Computed values

Task: estimate the r2SCAN result for orthorhombic Ti2AgN (Pmmn).
Answer: unscreened plasma frequency 2.45 eV, Fermi velocity vF (rms) 3.17 ×10⁵ m/s, ρ0 × λ 27.3 ×10⁻¹⁶ Ω m², plasma frequency along the direction where it is lowest 1.91 eV, ωp,max 2.88 eV and ρ0λ along the best axis 20.0 ×10⁻¹⁶ Ω m²

Task: estimate the r2SCAN result for tetragonal YNi4B2 (P42/mnm).
Answer: main component Vzz of the EFG tensor at B 0.45 ×10²¹ V/m², EFG asymmetry (B) 0.62, magnitude of CQ(B) 0.443 MHz and frequency of the uppermost B NQR line 0.235 MHz

Q: What does HSE06 give for orthorhombic CoNb2O6 (Pbcn)?
A: The largest magnitude of the magnetisation integrated over one Co-centred atomic sphere is 2.63 μB.

Task: estimate the optB88-vdW result for hexagonal AgCN (P6mm) (remark: doubtful: it relaxed to a cell whose proportions differ from the given one's by over 8%).
Answer: minimum optical phonon frequency ω_min at the Γ point (imaginary modes negative) 140.0 cm-1

Q: What does r2SCAN give for Zr substituting for W in W2RhCo (I4/mmm) (1 in 16)?
A: The mean density of states in a window of roughly ±0.4 eV centred on EF is 0.607 states/eV per atom.

Q: What does r2SCAN+rVV10 give for ScZn3InO6 (R3m) (at 4 GPa)?
A: The mean atomic volume is 12.0 A^3/atom.

Measurements on TaSi2 (P6222) find a density of 9.08 g/cm³.
Q: What does r2SCAN give for tetragonal TaSi2 (I4/mmm)?
A: The D_calc is 9.05 g cm⁻³, the energy relative to the most stable decomposition products is 82 meV per atom, the cohesion energy is 6.14 eV atom⁻¹ and the D(EF) is 0.26 per eV per atom.

Q: What does r2SCAN give for monoclinic Li2YbGeO2S2 (C2)?
A: The main component Vzz of the EFG tensor at S is 13.3 ×10²¹ V/m², the EFG asymmetry (S) is 0.24, the magnitude of CQ(S) is 22.4 MHz and the frequency of the uppermost S NQR line is 11.3 MHz.

Task: estimate the r2SCAN+rVV10 result for monoclinic HgC4N3H5Cl2 (P21/m).
Answer: hole eff. mass (b direction) 0.79 mₑ, hole mass 21° off [101] 3.5 mₑ and hole mass 13° off [10−1] 6.3 mₑ

Q: What does r2SCAN+rVV10 shifted to the HSE06 gap give for monoclinic Cs2NpBr4F2 (C2/m)?
A: The n(589 nm) at 50° from c is 1.68, the refractive index at 589 nm in a direction 38° from the a axis is 1.79 and the n (E ∥ b, λ = 589 nm) is 1.80.

Task: estimate the r2SCAN result for monoclinic CaAuIn3 (P21/m).
Answer: hyperbolic spectral bandwidth Δ(ħω) 0.00 eV and ⟨ε2^inter⟩ (800–2500 nm) 45

Task: estimate the r2SCAN result for AgGa5 (P4/mmm).
Answer: bare conduction-electron plasma energy Ep 10.37 eV, unscreened plasma energy (minimum over polarisation directions) 8.36 eV, energy of the lowest plasmon mode 13.61 eV, −ε1/ε2 at 633 nm 2.0, αs (opaque sample) 10 % and T_vis of a 10 nm film 9 %

Task: estimate the r2SCAN+rVV10 result for Sb2SeBr (R-3m).
Answer: mean atomic volume 31.2 A^3/atom

Q: What does r2SCAN give for orthorhombic V5Rh6Ge (Immm)?
A: The total magnetic moment per atom is 0.00 Bohr magnetons per atom.

Q: What does r2SCAN give for rhombohedral MnNi3 (R-3m)?
A: The unscreened plasma frequency is 4.79 eV, the Fermi velocity vF (rms) is 3.88 ×10⁵ m/s, the ρ0 × λ is 11.1 ×10⁻¹⁶ Ω m², the plasma frequency along the direction where it is lowest is 4.09 eV, the ωp,max is 5.10 eV and the ρ0λ along the best axis is 10.2 ×10⁻¹⁶ Ω m².

Task: estimate the r2SCAN+rVV10 result for monoclinic Cs3PrY2Se6 (C2/m).
Answer: enthalpy of formation -2.03 eV atom⁻¹

Q: What does r2SCAN give for La4TiO4Se4 (C2/m)?
A: The hydrostatic pressure coefficient of the energy gap is 1.5 meV/GPa, the calculated hydrostatic deformation potential of the gap (dE_g/dlnV) is -0.10 eV, the calculated change in the smallest direct energy gap per unit volumetric strain is -0.17 eV and the hydrostatic bulk modulus is 68.2 GPa.

In the lab, SrBi2Nb2O9 (Cmc21) shows a band gap of 3.43 eV (powder, UV-visible absorption edge).
Task: estimate the evGW0 result for orthorhombic SrBi2Nb2O9 (geometry optimized with r2SCAN).
Answer: calculated lowest direct bandgap 4.18 eV

Task: estimate the HSE03 result for In6Al2O (Fm-3m).
Answer: mean atomic volume 23.0 A^3/atom

Task: estimate the r2SCANh result for N replacing O (N_O) in gamma-Ni2SiO4 (substitution level 1/16) (remark: doubtful: the run may have ended in a false, metastable or unconverged electronic or spin state).
Answer: calculated widest gap in the density of states around EF 2.116 eV and calculated E_LUMO − E_HOMO 0.000 eV

Task: estimate the r2SCAN + spin-orbit coupling result for Hf3Ni4Bi4 (I-42m).
Answer: valence-band spin-splitting energy 31 meV, linear spin-splitting coefficient for holes 0.53 eV Å, SOC-induced conduction-band spin splitting 13 meV and spin-splitting strength α in the conduction band 0.43 eV Å

Task: estimate the AM05 result for cubic Ca6Sc2O (Fm-3m).
Answer: calculated E_gap 0.00 eV

Q: What does r2SCAN give for triclinic LaZr9O20 (P1)?
A: The C24 is 31.2 GPa, the C25 is -1.1 GPa, the C26 is -23.7 GPa, the C34 is -19.0 GPa, the C35 is 43.7 GPa and the C36 is -11.7 GPa.

Q: What does r2SCAN+rVV10 give for trigonal V2WSe2S4 (P3m1)?
A: The D_calc is 5.48 g cm⁻³.

Q: What does r2SCAN give for tetragonal LaRhSi (P4/nmm)?
A: The Fermi-level DOS projected onto La 5d orbitals (per eV per La atom) is 0.079, the Fermi-level DOS projected onto La 4f orbitals (per eV per La atom) is 0.018, the Fermi-level DOS projected onto Rh 4d orbitals (per eV per Rh atom) is 0.15 and the Fermi-level DOS projected onto Si 3p orbitals (per eV per Si atom) is 0.094.

Q: What does r2SCAN give for LaIrSn5 (P4/mmm)?
A: The 450 nm reflectance is 61 %, the 550 nm reflectance is 62 %, the 633 nm reflectance is 59 % and the 650 nm reflectance is 60 %.

Task: estimate the r2SCAN+U+rVV10 shifted to the HSE06 gap result for RbLiFe2I8 (P-3).
Answer: refractive index n (λ → ∞) 2.17, optical permittivity ε_opt 4.70, 589 nm refractive index 2.52, static electronic birefringence 0.017, optical anisotropy Δn (589 nm) 0.028 and photon energy at which the direct absorption coefficient reaches 1 μm⁻¹ 2.32 eV

Q: What does HSE06 give for orthorhombic CsPr2Ag3Te5 (Cmcm) (remark: 4f levels left out)?
A: The calculated E_gap is 1.54 eV.

Q: What does HSE06 give for monoclinic Ag3MnBr8 (C2/m)?
A: The calculated lowest direct bandgap is 0.66 eV.

Task: estimate the r2SCAN+rVV10 result for RhFe7 (Fm-3m) (on the lattice of RhNi7).
Answer: total magnetic moment per atom 2.47 Bohr magnetons per atom

Q: What does mBEEF give for triclinic RbInBr6 (P1)?
A: The enthalpy of formation is -1.12 eV atom⁻¹.

Task: estimate the r2SCAN result for tetragonal Fe3VSe4 (P-4) (calculated at 300 K).
Answer: median mean free path of heat-carrying phonons 86 nm, median velocity of the phonons responsible for heat conduction 1.7 km s⁻¹ and median phonon lifetime (heat-carrying modes) 44 ps